{"compound": "TlSe-type InGaTe2", "method": "r²SCAN", "lattice constant a [Å]": 8.542, "lattice parameter c [Å]": 6.784}
{"compound": "BaYMn4P4", "space_group": "P4/mmm", "system": "P = 3 GPa", "method": "r²SCAN", "lattice constant a [Å]": 3.738, "lattice parameter c [Å]": 11.58, "crystal density [g/cm³]": 5.847, "mean nearest-neighbour distance [Å]": 2.449}
{"compound": "cuprostibite (dicopper antimonide)", "experiment": "a = 4, c = 6.103 Å (C38 type, tetragonal, X-ray diffraction)", "method": "optB86b-vdW", "lattice constant a [Å]": 3.998, "lattice parameter c [Å]": 6.127}
{"compound": "ZnInAl3", "space_group": "Cm", "method": "GGA-PBEsol", "lattice constant a [Å]": 5.651, "length of lattice vector b [Å]": 5.647, "lattice parameter c [Å]": 6.591, "crystal density [g/cm³]": 4.563, "mean nearest-neighbour distance [Å]": 2.641, "mean Zn–neighbor distance (5 nearest neighbors) [Å]": 2.582}
{"compound": "Sn3As2Se6", "space_group": "P-3", "system": "Pb substituting for Sn (6-fold site), 1 in 9", "method": "r²SCAN", "lattice constant a [Å]": 7.325, "lattice parameter c [Å]": 6.812, "⟨d⟩ from the doped site to its 6 NNs [Å]": 3.071, "lattice volume change on a per-atom basis [%]": 0.858}
{"compound": "hexagonal Na3Sb", "space_group": "P63/mmc", "experiment": "a = 5.366, c = 9.515 Å (hexagonal)", "method": "MS2", "lattice constant a [Å]": 5.320, "lattice parameter c [Å]": 9.462}
{"compound": "HoAu3", "space_group": "Pmmn", "experiment": "a = 4.966, b = 6.06, c = 5.086 Å (diffraction, on the paper's own axes)", "method": "vdW-DF3-opt2", "lattice constant a [Å]": 4.986, "length of lattice vector b [Å]": 6.094, "lattice parameter c [Å]": 5.098}
{"compound": "LiBeSb", "space_group": "P4/nmm", "method": "HSE", "lattice constant a [Å]": 4.037, "lattice parameter c [Å]": 6.565, "crystal density [g/cm³]": 4.275, "mean nearest-neighbour distance [Å]": 2.639, "mean Li–neighbor distance (9 nearest neighbors) [Å]": 2.940}
{"compound": "In3GaAs3P", "space_group": "P4/mmm", "system": "(001)-plane biaxial strain: +2.4%", "method": "r²SCAN", "lattice constant a [Å]": 4.031, "lattice parameter c [Å]": 10.97, "crystal density [g/cm³]": 6.240, "mean nearest-neighbour distance [Å]": 2.699, "smallest first-neighbour distance of arsenic [Å]": 2.613, "longest As bond length in the first coordination shell [Å]": 2.873}
{"compound": "GeSi3", "space_group": "Pmma", "system": "-1% uniaxial strain parallel to [100]", "method": "r²SCAN", "lattice constant a [Å]": 3.847, "length of lattice vector b [Å]": 3.890, "lattice parameter c [Å]": 11.01, "crystal density [g/cm³]": 3.163, "mean nearest-neighbour distance [Å]": 2.363, "smallest first-neighbour distance of silicon [Å]": 2.353}
{"compound": "B1 potassium hydride", "experiment": "a = 5.708 Å (fcc)", "method": "GGA-PBEsol", "lattice constant a [Å]": 5.605}
{"compound": "MnFe2CoNi", "space_group": "Fmm2", "method": "GGA-PBEsol", "lattice constant a [Å]": 2.836, "length of lattice vector b [Å]": 3.863, "lattice parameter c [Å]": 19.49, "crystal density [g/cm³]": 8.841, "mean nearest-neighbour distance [Å]": 2.396, "smallest first-neighbour distance of iron [Å]": 2.396}
{"compound": "CdZnO2", "space_group": "Cm", "system": "Sn dopant on a Cd site (site 4 of 4), 1/8 substitution", "method": "GGA-PBEsol", "lattice constant a [Å]": 22.81, "length of lattice vector b [Å]": 3.375, "lattice parameter c [Å]": 5.963, "⟨d⟩ from the doped site to its 4 NNs [Å]": 2.119, "lattice volume change on a per-atom basis [%]": 0.709}
{"compound": "SrCa5S6", "space_group": "C2/m", "system": "Br dopant on a S site (site 2 of 2), 1/24 substitution", "method": "r²SCAN", "lattice constant a [Å]": 7.055, "length of lattice vector b [Å]": 12.22, "lattice parameter c [Å]": 7.058, "⟨d⟩ from the doped site to its 6 NNs [Å]": 3.036, "lattice volume change on a per-atom basis [%]": 0.222}
{"compound": "trimanganese tetroxide (Mn3O4)", "space_group": "I4_1/amd", "experiment": "a = 5.76, c = 9.44 Å (hausmannite)", "method": "vdW-DF3-opt2", "lattice constant a [Å]": 5.727, "lattice parameter c [Å]": 9.343}
{"compound": "ScAg2", "space_group": "I4/mmm", "experiment": "a = 3.519, c = 8.992 Å (MoSi2 type)", "method": "RPBE", "lattice constant a [Å]": 3.611, "lattice parameter c [Å]": 9.090}
{"compound": "HgMg2Zn2SeTe4", "space_group": "Cm", "method": "r²SCAN", "lattice constant a [Å]": 36.12, "length of lattice vector b [Å]": 4.416, "lattice parameter c [Å]": 7.684, "crystal density [g/cm³]": 5.265, "mean nearest-neighbour distance [Å]": 2.656, "β (conventional cell) [deg]": 93.77}
{"compound": "HfZrAg", "space_group": "I4mm", "method": "GGA-PBEsol", "lattice constant a [Å]": 3.198, "lattice parameter c [Å]": 11.86, "crystal density [g/cm³]": 10.34, "mean nearest-neighbour distance [Å]": 2.965}
{"compound": "Ba8Mg", "space_group": "I4/mmm", "method": "r²SCAN", "lattice constant a [Å]": 14.55, "lattice parameter c [Å]": 5.007, "crystal density [g/cm³]": 3.520, "mean nearest-neighbour distance [Å]": 4.073, "shortest interatomic distance [Å]": 3.963}
{"compound": "ScZr2Au3Al3", "space_group": "Amm2", "system": "(001)-plane biaxial strain: +1%", "method": "r²SCAN", "lattice constant a [Å]": 4.156, "length of lattice vector b [Å]": 11.89, "lattice parameter c [Å]": 6.809, "crystal density [g/cm³]": 8.876, "mean nearest-neighbour distance [Å]": 2.708, "smallest first-neighbour distance of zirconium [Å]": 2.886}
{"compound": "ZrTi2Al2", "space_group": "P4/mbm", "method": "r²SCAN", "lattice constant a [Å]": 7.494, "lattice parameter c [Å]": 3.174, "crystal density [g/cm³]": 4.489, "mean nearest-neighbour distance [Å]": 2.695}
{"compound": "NaLi2AsO4", "space_group": "Pmn2_1", "system": "P dopant on an O site (site 2 of 3), 1/16 substitution", "method": "HSE", "lattice constant a [Å]": 6.971, "length of lattice vector b [Å]": 5.294, "lattice parameter c [Å]": 5.252, "average distance from the impurity site to its closest neighbour [Å]": 2.186, "lattice volume change on a per-atom basis [%]": 5.088}
{"compound": "Ti2N2S", "space_group": "P6_3/mmc", "system": "As dopant on a S site, 1/6 substitution", "method": "r²SCAN", "lattice constant a [Å]": 3.390, "lattice parameter c [Å]": 12.26, "⟨d⟩ from the doped site to its 12 NNs [Å]": 2.852, "lattice volume change on a per-atom basis [%]": 1.045}
{"compound": "Ca2SrBr6", "space_group": "P-62m", "method": "HSE", "lattice constant a [Å]": 7.914, "lattice parameter c [Å]": 4.765, "crystal density [g/cm³]": 4.158, "mean nearest-neighbour distance [Å]": 3.056}
{"compound": "NaRhF6", "space_group": "R-3", "experiment": "a = 5.24, c = 14.62 Å (powder XRD)", "method": "r²SCAN", "lattice constant a [Å]": 5.089, "crystal density [g/cm³]": 3.635, "mean nearest-neighbour distance [Å]": 1.921}
{"compound": "Zr3Se5Te", "space_group": "R3", "system": "(0001)-plane biaxial strain: -4.5%", "method": "r2SCAN+D3(BJ)", "lattice constant a [Å]": 6.318, "lattice parameter c [Å]": 19.34, "crystal density [g/cm³]": 5.932, "mean nearest-neighbour distance [Å]": 2.678, "smallest first-neighbour distance of tellurium [Å]": 2.868, "longest Te bond length in the first coordination shell [Å]": 2.868}
{"compound": "Ta4Mo3Ir", "space_group": "Pmmm", "system": "(001)-plane biaxial strain: +2.4%", "method": "r²SCAN", "lattice constant a [Å]": 3.303, "length of lattice vector b [Å]": 4.636, "lattice parameter c [Å]": 8.817, "crystal density [g/cm³]": 14.81, "mean nearest-neighbour distance [Å]": 2.745, "smallest first-neighbour distance of tantalum [Å]": 2.723}
{"compound": "lithium trihydrogen selenite (Li(H2SeO3)(HSeO3))", "space_group": "Pc", "method": "BEEF-vdW", "lattice constant a [Å]": 5.614, "length of lattice vector b [Å]": 8.535, "lattice parameter c [Å]": 7.412, "β angle [deg]": 123.49}
{"compound": "CdSn5Te6", "space_group": "C2/m", "system": "Bi dopant on a Sn site (site 1 of 3), 1/15 substitution", "method": "r²SCAN", "lattice constant a [Å]": 7.774, "length of lattice vector b [Å]": 13.39, "lattice parameter c [Å]": 7.755, "⟨d⟩ from the doped site to its 6 NNs [Å]": 3.184, "lattice volume change on a per-atom basis [%]": 0.506}
{"compound": "O3-LiVO2", "experiment": "a = 2.841, c = 14.75 Å (layered)", "method": "optB86b-vdW", "lattice constant a [Å]": 2.838, "lattice parameter c [Å]": 14.774}
{"compound": "NiCo3Si8", "space_group": "Cmmm", "method": "r²SCAN", "lattice constant a [Å]": 7.533, "length of lattice vector b [Å]": 10.65, "lattice parameter c [Å]": 3.759, "crystal density [g/cm³]": 5.070, "mean nearest-neighbour distance [Å]": 2.294, "smallest first-neighbour distance of cobalt [Å]": 2.289}
{"compound": "LiCu3MnSe4", "space_group": "P-43m", "method": "GGA-PBEsol", "lattice constant a [Å]": 5.595}